First-principles data

Calculations on the (31-1) surface of monoclinic Pt5Si2 (C2/c) with r²SCAN yield a surface energy γ of 1.6 J/m^2. With r²SCAN, we obtain for orthorhombic NbTcB2 (Amm2) a magnetic moment of 0.0 μ_B/atom. Calculations on monoclinic Co3Fe9O16 (P2/m) with r2SCAN+U yield a maximum local magnetic moment of 3.96 μB, a volume magnetization μ_0M of 0.51 T, a spin polarization ratio at the Fermi energy (absolute value) of 100 % and an E(lowest non-FM order) − E(FM) of -197 meV per magnetic atom. Calculations on orthorhombic InAlPAs (Pmm2) ((001)-plane biaxial strain: -1%) with PBEsol+D3(BJ) yield a theoretical E_g^dir of 1.029 eV. With r²SCAN, we obtain for hexagonal calcium metaantimonate (P63/mcm) a formation energy per atom of -2.1 eV/atom. Calculations on hexagonal YAuGe (P63mc) with PET-OMat-S (machine-learned potential) yield an average volume per atom of 21 A^3/atom. Measurements on it find a volume of 20.52 Å³/atom (diffraction). Calculations on hexagonal Hf5Si3C (P63/mcm) with r2SCAN+rVV10 yield a magnetic moment of 0.0 μ_B/atom. Calculations on α-manganese arsenide with r²SCAN yield a maximum local magnetic moment of 3.73 μB, a volume magnetization μ_0M of 1.23 T, a spin polarization ratio at the Fermi energy (absolute value) of 8 % and an E(lowest non-FM order) − E(FM) of 71 meV per magnetic atom. As measured, it has an ordered moment of 2.7 μB (powder, for Mn, 293 K, form factor extrapolated to H = 0, neutron diffraction) and a saturation magnetisation of 1.09 T (low temperature, T to 0 K).